Computed values

Mg2ZnCdO4 (C2/m) by MACE-MPA-0 (machine-learned potential) → energy of formation -2.02 eV per atom
TaP2 (P6/mmm) by PET-MAD-S 1.6 (machine-learned potential) (remark: doubtful: it relaxed to a cell whose proportions differ from the given one's by over 8%) → energy of formation 0.38 eV per atom
K3ZnBr5 (I4/mcm) by r²SCAN+rVV10 → energy of formation -1.68 eV per atom
NaBe4As3 (P4/mmm) by r2SCAN meta-GGA → energy of formation -0.30 eV per atom
NbVMo₆ (P4/mmm) by r2SCAN meta-GGA → energy of formation -0.08 eV per atom
LaCuZrN₂ (P2₁/m) by r2SCAN meta-GGA → energy of formation -1.36 eV per atom
holmium stannate pyrochlore by r2SCAN meta-GGA → energy of formation -2.87 eV per atom
Ni₇PdSi₈ (P1̄) by r2SCAN meta-GGA → energy of formation -0.46 eV per atom
TiAuZn₂ (Fm3̄m) by WC → energy of formation -0.25 eV per atom
Y6Ge2SiSe3 (C2/m) by r²SCAN+rVV10 → energy of formation -1.60 eV per atom
Lu₈Ge₃VO₂₀ (P1) by r2SCAN meta-GGA → energy of formation -3.19 eV per atom
L21 Cu₂NiSn by r2SCAN meta-GGA → energy of formation 0.08 eV per atom [experiment: Cu2NiSn (alloy, Fm-3m): formation enthalpy = -0.1461 eV/atom (298 K, tin solution drop calorimetry)]
Ruddlesden-Popper Ba₂ZrO₄ (I4/mmm) by r²SCANh → energy of formation -3.40 eV per atom
La₂Pt₄AgP₃ (P4̄m2) by r2SCAN meta-GGA → energy of formation -0.96 eV per atom
Mg₃Pd₂Zn₂Ga₄ (P3̄m1) by r2SCAN meta-GGA → energy of formation -0.32 eV per atom
Ba₂NdSbO₆ (R3̄) by r2SCAN meta-GGA → energy of formation -2.86 eV per atom
Cs₂SnBrCl₃I₂ (Fmm2) by r²SCAN+D3(BJ)-ATM+SOC → energy of formation -1.62 eV per atom
Zr₂Pt₆B (Fm3̄m) by SevenNet-l3i5 (machine-learned potential) → energy of formation -0.83 eV per atom
Cu2CdSnTe3.6S0.4 (I-42m), random alloy by r²SCAN+rVV10 → energy of formation -0.26 eV per atom
H3Se2 (P1) by RPA@r²SCAN (remark: doubtful: it includes the strain energy of another functional's geometry) → energy of formation 0.03 eV per atom
Ce₃NiPt₂InSn₂ (Amm2) by r2SCAN meta-GGA → energy of formation -0.96 eV per atom
Ta₂W₅ (I4/mmm) by r²SCAN-L → energy of formation -0.06 eV per atom
Ti₅ZnGa₃ (P6₃/mcm) by r2SCAN meta-GGA → energy of formation -0.46 eV per atom
InSn₃C₃N (Pm) by HSE06 hybrid DFT → energy of formation 0.61 eV per atom